First-principles data

In3La2 [Fdd2] was studied in DFT-r2SCAN, where its energy above the convex hull equals 26 meV atom⁻¹, its E_coh per atom equals 3.67 eV per atom, its DOS at E_F equals 0.85 per eV per atom, its γ_bare equals 10.05 mJ/(mol K²) and its crystallographic density D_x equals 6.92 g cm⁻³.
Within r2SCAN+rVV10, amorphous boron silicon aluminum oxide (Si/(B+Si+Al) = 0.37, Al/(B+Si+Al) = 0.26) (remark: a learned potential made the glass) is found to have a vibrational entropy (300 K) of 1.68 k_B per atom and a zero-point energy per atom of 110 meV atom⁻¹.
A two-dimensional structure of Ni3RhSe8 [P-3m1] (2L) was studied in PBEsol+DMFT, where its Sommerfeld coefficient γ equals 9.85 mJ/(mol K²).
CrAg2F6 [P-1] was studied in r2SCAN+U, where its energy above the convex hull equals 19 meV atom⁻¹, its DOS at E_F equals 0.08 per eV per atom, its γ_bare equals 1.80 mJ/(mol K²) and its crystallographic density D_x equals 5.23 g cm⁻³.
CoSi [Immm] was studied in PBEsol+DMFT, where its Sommerfeld coefficient γ equals 4.502 mJ/(mol K²). Experiment gives CoSi (P213) a Sommerfeld coefficient of 1 mJ/(mol K²) (at a low temperature, from the heat capacity, on a single crystal).
VZr2S4Se2 [P3m1] was studied in PBEsol+DMFT, where its Sommerfeld coefficient γ equals 20.574 mJ/(mol K²).
Within DFT-r2SCAN, InAu4Ca2Si3 [P-4m2] is found to have an energy above the convex hull of 43 meV atom⁻¹, an E_coh per atom of 3.92 eV per atom, a DOS at E_F of 0.35 per eV per atom, a γ_bare of 8.1 mJ/(mol K²), a crystallographic density D_x of 8.85 g cm⁻³ and a formation energy per atom including spin-orbit coupling of -0.522 eV per atom.
Ni3B2 [P4/mbm] (at 6 GPa) was studied in PBEsol+DMFT, where its Sommerfeld coefficient γ equals 8.140 mJ/(mol K²).
Within DFT-r2SCAN, GaRhCe [Pnma] is found to have an energy above the convex hull of 25 meV atom⁻¹, an E_coh per atom of 4.95 eV per atom, a DOS at E_F of 1.29 per eV per atom, a γ_bare of 9.15 mJ/(mol K²) and a crystallographic density D_x of 8.71 g cm⁻³.
Within DFT-r2SCAN, Pt4Y3Ca [Pm] is found to have an energy above the convex hull of 6 meV atom⁻¹, an E_coh per atom of 5.90 eV per atom, a DOS at E_F of 0.51 per eV per atom, a γ_bare of 9.60 mJ/(mol K²), a crystallographic density D_x of 10.14 g cm⁻³ and a formation energy per atom including spin-orbit coupling of -1.213 eV per atom.
amorphous aluminum zirconium oxide (Zr/(Al+Zr) = 0.39) was studied in r2SCAN+rVV10 (remark: a learned potential made the glass), where its vibrational entropy (300 K) equals 1.85 k_B per atom and its zero-point energy per atom equals 81.3 meV atom⁻¹.
amorphous boron magnesium silicon oxide (Mg/(B+Mg+Si) = 0.31, Si/(B+Mg+Si) = 0.12) was studied in r2SCAN+rVV10 (remark: a learned potential made the glass), where its vibrational entropy (300 K) equals 1.66 k_B per atom and its zero-point energy per atom equals 112 meV atom⁻¹.